First-principles data

Calculations on Bi$_2$PdAuO$_6$ in P2$_1$/c, monoclinic with DFT-r2SCAN yield an elastic constant (C44) of 37.3 GPa, an elastic constant (C55) of 39.5 GPa, an elastic constant (C66) of 2.5 GPa, an elastic constant (C15) of -7.4 GPa, an elastic constant (C25) of -8.6 GPa and an elastic constant (C35) of -6.6 GPa.
With r2SCAN+U, we obtain for Mg$_2$FeWO$_6$ in P2$_1$/c, monoclinic a mean spins with what they induce (Fe) of 4 μB.
With PBE0, we obtain for cubic barium metastannate in Pm-3m, cubic a computed smallest direct gap of 3.254 eV. As measured, BaSnO3 (Pm-3m) has a smallest direct gap of 3.57 eV (cubic perovskite, single crystal, 300 K, STEM-EELS).
With r2SCAN+U, we obtain for LaSc$_7$Cr$_8$Te$_8$O$_{48}$ in P-1, triclinic a largest atomic moment of 2.40 μB, a magnetisation of 0.00 T and a lead of parallel spins over the best other order of -6 meV per magnetic atom.